## Sr7Br2Cl12 (P-6, No. 174)
r²SCAN+rVV10 results
electrons per atom (filled shells, Br 4p): 5.8
band centre from the valence band top (filled shells, Br 4p): -0.42 eV
electrons per atom (filled shells, Cl 3p): 5.8
band centre from the valence band top (filled shells, Cl 3p): -1.47 eV

## Mg5Al7O16 (P2/m, No. 10)
DFT (r2SCAN) results
rms displacement along one axis at 0 K (Mg): 0.048 Å
rms displacement along one axis at 0 K (Al): 0.044 Å
rms displacement along one axis at 0 K (O): 0.050 Å

## SrCaIrSi (R3m, No. 160)
r²SCAN+rVV10 results
colour CIELAB (L*): 76
colour CIELAB (a*): -11
colour CIELAB (b*): 5
colour CIELAB (C*): 12

## ZnTe (P42/mnm)
hybrid DFT (HSE06) results
computed least direct gap: 2.41 eV
experiment: ZnTe (F-43m): band gap 2.39 eV (2 K)

## Ag2GaBO4 (I-4, No. 82), electrons as charge carriers
r²SCAN + spin-orbit coupling results
remark: The undoped crystal's own electrons and holes change the coefficient by 10 μV/K or more up to 10¹⁸ per cm³ at 900 K, and the second set's often at heavier doping and lower temperature too. Those values hang on the gap, and on giving electrons and holes the same relaxation time. r2SCAN usually makes a gap too narrow. HSE06 gives these bands a gap of 2.03 eV
Seebeck coefficient at 900 K (doping 1e+18 per cm³): -412 μV/K
Seebeck coefficient at 900 K (doping 1e+19 per cm³): -296 μV/K
Seebeck coefficient at 900 K (doping 1e+20 per cm³): -126 μV/K

## BaBiSb (Cmcm, No. 63)
r²SCAN+rVV10 results
electrons per atom (filled shells, Ba 5p): 6.0
band centre from the Fermi level (filled shells, Ba 5p): -13.72 eV
electrons per atom (filled shells, Bi 6s): 1.9
band centre from the Fermi level (filled shells, Bi 6s): -10.33 eV
electrons per atom (filled shells, Bi 6p): 3.7
band centre from the Fermi level (filled shells, Bi 6p): -1.77 eV

## LaY2Mg3Ir2Pt (Amm2), 193Ir Mössbauer spectrum
DFT (r2SCAN) results
isomer shift against Ir metal (Ir): 2.23 mm/s

## (10-10) SrSiV2O8 surface (P-3, No. 147), 13.8 Å thick
WC results
remark: doubtful: it includes the strain energy of another functional's geometry
surface energy: 0.81 J/m2

## Sc5Al3N8 (Pmmm, No. 47)
DFT (r2SCAN) results
computed band gap: 0.84 eV

## Ba3MgGe2 (Ibam), holes
HSE06 + spin-orbit coupling results
Seebeck coefficient at 300 K (doping 1e+18 per cm³): 552 μV/K
Seebeck coefficient at 300 K (doping 1e+19 per cm³): 364 μV/K
Seebeck coefficient at 300 K (doping 1e+20 per cm³): 212 μV/K
Seebeck coefficient at 300 K (doping 1e+21 per cm³): 66 μV/K

## SrMg3GeN4 (Cm, No. 8)
DFT (r2SCAN) results
computed band gap: 1.72 eV

## HoPd2Si (Pnma, No. 62)
DFT (r2SCAN) results
remark: metallic, and in good metals electrons carry most of the heat
bulk over shear modulus: 2.60
longitudinal sound speed: 4.66 km/s
transverse sound speed: 2.35 km/s
mean sound speed: 2.63 km/s
Debye temperature: 303 K
minimum lattice thermal conductivity: 0.78 W/(m K)

## YAlSi2 (P-3m1, No. 164)
SG4 results
formation energy: -0.53 eV/atom

## CuGaS2(101) [I-42d]/Ca2SiO4(010) [Pnma]
r²SCAN+rVV10 with HSE06 band edges results
valence offset (film less substrate): 3.04 eV
conduction offset (film less substrate): -0.704 eV

## Cr3Si-type Ti3Pt
MEAM (force field) results
volume: 16.5 Å³/atom
experiment: volume 15.91 Å³/atom (diffraction)

## (11-2) Ag2SiS3 surface (P21/c, No. 14)
DFT (r2SCAN) results
surface energy: 0.33 J/m2

## TaCu2 (I4/mmm, No. 139)
DFT (PBEsol) results
elastic constant C13: 167.6 GPa
elastic constant C33: 204.2 GPa
elastic constant C44: 116.1 GPa
Drude plasma energy (mean over directions): 7.292 eV
Drude plasma energy (in the basal plane): 7.826 eV
Drude plasma energy (along c): 6.085 eV

## molybdic anhydride (MoO3) (I23, No. 197), (100) facet
DFT (r2SCAN) results
remark: may be polar
surface energy: 1.54 J/m2

## Ta4CuAgAl6 (C2/m)
DFT (PBEsol) results
lowest optical phonon at the zone centre (negative if imaginary): 76.95 cm⁻¹

## HgSTe (Te fraction 0.381) (P3221, No. 154), statistically disordered mixed crystal
r²SCAN+rVV10 results
volume: 26.9 Å³/atom

## HfRhIn (P-62m, No. 189)
DFT (r2SCAN) results
remark: metallic, and in good metals electrons carry most of the heat
bulk over shear modulus: 3.54
longitudinal sound speed: 4.21 km/s
transverse sound speed: 1.91 km/s
mean sound speed: 2.15 km/s
Debye temperature: 242 K
minimum lattice thermal conductivity: 0.64 W/(m K)

## TiRh5As (P4/mmm, No. 123), palladium atom occupying a rhodium lattice site (PdRh) (11-fold site), site fraction 1/20
DFT (r2SCAN) results
remark: doubtful: the average over energy may be far from the value at the Fermi level itself, and can even change the other way
density of states within about 0.4 eV of the Fermi level: 0.721 states/eV per atom

## Hf2CrZn (P4/mmm, No. 123)
r²SCAN + spin-orbit coupling results
orbital moments (spins along c, Cr): -0.090 μB
orbital moments (spins along a, Cr): -0.072 μB

## Ta3Al2Si4 (C2, No. 5)
DFT (r2SCAN) results
elastic constant (C46): -3.2 GPa

## W2Rh3Ir3 (Pm, No. 6)
DFT (r2SCAN) results
electrons per atom (filled shells, W 5d): 4.8
band centre from the Fermi level (filled shells, W 5d): -3.84 eV
electrons per atom (filled shells, Rh 4d): 8.2
band centre from the Fermi level (filled shells, Rh 4d): -3.65 eV
electrons per atom (filled shells, Ir 5d): 7.8
band centre from the Fermi level (filled shells, Ir 5d): -4.02 eV

## Y3Si2S8Br (C2/c, No. 15)
DFT (r2SCAN) results
energy above hull: 17 meV/atom
cohesive energy: 5.00 eV/atom
density: 3.53 g/cm³

## Hf2FePdCu2Al2 (P-4m2, No. 115)
DFT (r2SCAN) results
log moment slope with log volume: 1.40
hydrostatic bulk modulus: 151 GPa

## Sr4Bi2O (I4/mmm, No. 139), electrons as charge carriers
r²SCAN + spin-orbit coupling results
remark: The undoped crystal's own electrons and holes change the coefficient by 10 μV/K or more up to 10¹⁸ per cm³ at 900 K, and the second set's often at heavier doping and lower temperature too. Those values hang on the gap, and on giving electrons and holes the same relaxation time. r2SCAN usually makes a gap too narrow. HSE06 gives these bands a gap of 0.86 eV
Seebeck coefficient at 600 K (doping 1e+18 per cm³): -433 μV/K
Seebeck coefficient at 600 K (doping 1e+19 per cm³): -243 μV/K
Seebeck coefficient at 600 K (doping 1e+20 per cm³): -102 μV/K

## Cr(110) [Im-3m] on a LaBr3(10-10) [P63/m] substrate
r²SCAN+rVV10 with HSE06 band edges results
remark: this method failed a lab check: a barrier's change between two metals on one substrate
electron barrier: 0.906 eV
hole barrier: 3.50 eV

## Mo3B2 (P4/mbm), Pt substituting for Mo (12-fold site), 1 in 18
DFT (PBEsol) results
density of states within about 0.4 eV of the Fermi level: 0.489 states/eV per atom

## HoAl3 (R-3m, No. 166)
DFT (r2SCAN) results
reflectance (450 nm): 61 %
reflectance (550 nm): 61 %
reflectance (633 nm): 62 %
reflectance (650 nm): 61 %

## LiBr·H2O (Cmcm, No. 63), p-type transport
HSE06 + spin-orbit coupling results
Seebeck coefficient at 300 K (doping 1e+18 per cm³): 701 μV/K
Seebeck coefficient at 300 K (doping 1e+19 per cm³): 503 μV/K
Seebeck coefficient at 300 K (doping 1e+20 per cm³): 308 μV/K
Seebeck coefficient at 300 K (doping 1e+21 per cm³): 137 μV/K